Simulation summary

HfMo2O8 [P-31c] was studied in HSE06 hybrid DFT, where its electronic contribution to the dielectric constant equals 3.59, its optical index n equals 1.89, its n_max − n_min equals 0.103, its reflectivity below the band gap equals 0.095 and its optical polarizability equals 18.4 Å³ per formula unit. Within r2SCAN+rVV10, orthorhombic AuSn4(010)/cubic BaZrO3(100) (remark: this method failed a lab check: work of separation) is found to have a work of separation (WoS) of 0.668 J m⁻². orthorhombic Sc2Mo3O12 was studied in r2SCAN meta-GGA, where its electronic contribution to the dielectric constant equals 3.18, its lattice contribution to the static dielectric constant equals 5.68, its optical index n equals 1.78, its n_max − n_min equals 0.031, its reflectivity below the band gap equals 0.079 and its optical polarizability equals 31.0 Å³ per formula unit. SrLaCuSe3 [Cmcm] was studied in r2SCAN+rVV10, where its magnitude of the La quadrupole coupling constant equals 13.3 MHz, its highest zero-field quadrupole resonance frequency of the La nuclei equals 2.81 MHz, its Cu-site Vzz equals -1.25 ×10²¹ V/m², its quadrupole asymmetry parameter for copper equals 0.48, its magnitude of the Cu quadrupole coupling constant equals 6.67 MHz and its highest zero-field quadrupole resonance frequency of the Cu nuclei equals 3.46 MHz. NbMn2 [P63/mmc] was studied in r2SCAN meta-GGA, where its highest magnetic moment on any atom equals 3.00 μB, its saturation magnetisation μ_0M_s equals 0.00 T and its absolute value of the spin polarization at EF equals 0.00 %. amorphous Te0.34Sb0.3Se0.19Ge0.17 was studied in r2SCAN+rVV10 (remark: a learned potential made the glass), where its average Born effective charge of Ge equals 2.37 e, its average Born effective charge of Sb equals 2.88 e, its average Born effective charge of Se equals -2.53 e and its average Born effective charge of Te equals -2.30 e. Within r2SCAN meta-GGA, NbPt5 [Cmmm] is found to have an ε″ (interband, 3 eV) of 24 and an ε″ (interband, 5 eV) of 7.2. Within HSE06 hybrid DFT, NaAgMn2Cl6 [R3] is found to have a theoretical bandgap energy of 4.8 eV. In the lab, unstrained AlN (P63mc) shows a thermal conductivity of 285 W/(m K) (295 K). In the lab, unstrained AlN (hexagonal, P63mc) shows a thermal conductivity of 285 W/(m K). AlN [R3m] (+1.6% uniaxial strain along [0001]) was studied in GGA-PBEsol, where its frequency of the lowest Γ-point optical mode (negative values denote imaginary frequencies) equals 134.7 cm-1, its direction-averaged lattice contribution to the thermal conductivity at 300 K equals 196.3 W m⁻¹ K⁻¹, its lattice contribution to the thermal conductivity normal to the c axis at 300 K equals 218.8 W m⁻¹ K⁻¹ and its mean phonon thermal conductivity κph at 300 K, excluding phonon-isotope scattering equals 196.5 W m⁻¹ K⁻¹. Within r2SCAN meta-GGA, Zr2CuAs [P21/m] is found to have a reflectance at 450 nm of 42 %, a reflectance at 550 nm of 43 %, a reflectance at 633 nm of 42 % and a reflectance at 650 nm of 42 %. Si3P3H [Pnma] was studied in r2SCAN meta-GGA, where its electronic contribution to the dielectric constant equals 6.86, its lowest optical phonon frequency at Γ equals 40 cm-1, its maximum zone-center phonon frequency with LO-TO splitting equals 2241 cm-1 and its 1/ε∞ − 1/ε_0 equals 0.0195. Within HISS, v_O^{0} (site 1 of 3) in a sheet of PdN2O6 (36-site supercell) is found to have a theoretical width of the largest electronic gap close to EF of 4.844 eV and a theoretical E_gap (HOMO-LUMO) of 4.844 eV. PtTi2O6 [P42/mnm] was studied in r2SCAN+U, where its incompressibility equals 244 GPa. Cu2HfGa [P63/mmc] was studied in r2SCAN meta-GGA, where its real dielectric function ε1(633 nm) equals 15 and its optical dielectric constant (imaginary part, 633 nm) equals 21. Within r2SCAN meta-GGA, Ti5Co4Ni [P4/mmm] is found to have a nearest-neighbour bond length d(Ti–Co) of 2.58 Å and a nearest-neighbour bond length d(Ti–Ni) of 2.60 Å. Ge3P4(100) [P-43m] was studied in the study of adsorption in HSE06 (starting from r2SCAN's structures), where its HSE06-calculated oxygen adsorption energy ΔE_O equals 0.58 eV, its HSE06-calculated sulfur adsorption energy ΔE_S equals -0.16 eV and its difference in adsorption energies (O minus S) at the HSE06 level equals 0.74 eV. Within r2SCAN+rVV10, Ba8Sb5I [I-4] is found to have an energy above hull (E_hull) of 0.0 meV/atom, a cohesive energy Ec of 3.83 eV atom⁻¹, a density ρ of 5.29 g/cm3 and an energy of formation including the spin-orbit interaction of -1.451 eV atom⁻¹. a film of tetragonal Ta5Si3(101) on chalcopyrite CuInTe2(110), lattice match 2 was studied in r2SCAN+rVV10 with HSE06 band edges (remark: this method failed a lab check: a barrier's change between two metals on one substrate), where its Schottky barrier height for electrons equals 0.388 eV and its Schottky barrier height for holes equals 0.443 eV. Ca2Au2Sn [C2/c] was studied in r2SCAN meta-GGA, where its real dielectric function ε1(633 nm) equals -7.4 and its optical dielectric constant (imaginary part, 633 nm) equals 17. Cs2Pt [P63/mmc] was studied in r2SCAN + SOC (remark: The undoped crystal's own electrons and holes change the coefficient by 10 μV/K or more up to 10¹⁸ per cm³ at 900 K, and the second set's often at heavier doping and lower temperature too. Those values hang on the gap, and on giving electrons and holes the same relaxation time. HSE06 gives these bands a gap of 2.17 eV; The holes are so heavy that they may hop rather than move in bands, which the calculation assumes), where its Seebeck coefficient S of the undoped material at 900 K equals -898 uV/K. Within r2SCAN with HSE06 band edges, Sb on C's site in C [Fd-3m] (remark: further charges may be stable) is found to have a (+1/0) charge transition level above the VBM of 5.06 eV and a (+1/0) charge transition level below the CBM of 0.24 eV. Si_Ge (4-fold site) in Ca2Cu4PtGe3 [C222] (sublattice concentration 1/9) was studied in r2SCAN meta-GGA, where its lattice parameter along the a axis equals 5.779 Å, its cell parameter along the b axis equals 5.774 Å, its c-axis lattice parameter equals 10.23 Å, its average distance from the dopant site to its 4 nearest neighbors equals 2.487 Å and its change in average atomic volume equals -0.468 %. CaZnGa3 [I-4m2] was studied in r2SCAN meta-GGA, where its elastic stiffness constant C11 equals 122 GPa, its elastic stiffness constant C12 equals 32.8 GPa, its elastic stiffness constant C13 equals 32.2 GPa, its elastic stiffness constant C33 equals 154 GPa, its elastic stiffness constant C44 equals 46.4 GPa and its elastic stiffness constant C66 equals 35.0 GPa. rhombohedral Bi4Se3(0001)/rhombohedral MgPdF6(0001) was studied in r2SCAN+rVV10, where its shortest film–substrate distance equals 2.74 Å and its interface dipole (ID) equals -3.38 eV. P-type carriers in hilgardite-1A (Ca2B5O9Cl·H2O) was studied in r2SCAN + SOC, where its maximum power factor per unit relaxation time (PF/τ) at 300 K equals 11 ×10¹⁰ W/(m K² s), its maximum power factor per unit relaxation time (PF/τ) at 600 K equals 13 ×10¹⁰ W/(m K² s) and its maximum power factor per unit relaxation time (PF/τ) at 900 K equals 11 ×10¹⁰ W/(m K² s). P_S (site 1 of 2) in AuAgS4 [P2/c] (sublattice concentration 1/16) was studied in DFT-LDA (remark: doubtful: it includes the strain energy of another functional's geometry), where its substitution energy E_sub equals 0.7 eV. MnNiGe [P63/mmc] (up-up-down-down antiferromagnetic order) was studied in r2SCAN meta-GGA, where its theoretical bandgap energy equals 0.0 eV. Within r2SCAN meta-GGA, Ag3RuBr2F6 [C2/m] is found to have a mean atoms-in-molecules (AIM) basin volume for Ag of 21.0 Å3, a mean atoms-in-molecules (AIM) basin volume for Ru of 9.6 Å3, a mean atoms-in-molecules (AIM) basin volume for Br of 30.7 Å3 and a mean atoms-in-molecules (AIM) basin volume for F of 14.1 Å3. Within r2SCAN + SOC, electrons in HfSn(PO4)2 [C2/m] is found to have a maximum power factor per unit relaxation time (PF/τ) at 300 K of 18 ×10¹⁰ W/(m K² s), a maximum power factor per unit relaxation time (PF/τ) at 600 K of 24 ×10¹⁰ W/(m K² s) and a maximum power factor per unit relaxation time (PF/τ) at 900 K of 25 ×10¹⁰ W/(m K² s). CsAtO3 [R3m] was studied in r2SCAN meta-GGA, where its V/N equals 20 Å^3/atom. K2NaInAs2 [Ibam] was studied in r2SCAN+rVV10, where its RMS atomic displacement (In, a axis, 298 K) equals 0.109 Å, its u_rms(In) along b at 298 K equals 0.118 Å, its rms vibrational amplitude of indium in the c direction at 298 K equals 0.103 Å, its RMS atomic displacement (As, a axis, 298 K) equals 0.115 Å, its u_rms(As) along b at 298 K equals 0.121 Å and its rms vibrational amplitude of arsenic in the c direction at 298 K equals 0.112 Å. BaBi2O4 [R-3m] was studied in SevenNet-0+D3(BJ) (machine-learned potential), where its frequency of the lowest Γ-point optical mode (negative values denote imaginary frequencies) equals 37.27 cm-1.